Calculated properties

crystal  experiment  method  AMSET electron drift mobility at T = 300 K [cm²/Vs]  n-type PF_max at 300 K calculated with AMSET [μW/(cm K²)]  S (AMSET, ne = 10¹⁹ cm⁻³, T = 300 K) [μV/K]  maximum figure of merit zT under electron doping at 300 K using an assumed lattice thermal conductivity  μe (AMSET, 300 K, second-best axis) [cm²/Vs]  intrinsic electron–polar-phonon scattering rate at 300 K [per ps]
trirutile ZnSb₂O₆  electron mobility 30 cm²/(V s) (single crystal, 5e+17 carriers per cm³, 295 K, Hall mobility, Hall effect and resistivity in a PPMS)  AMSET (r2SCAN's bands fitted to HSE06's, with spin-orbit coupling)  230  3.6  -117  0.09  214  27.3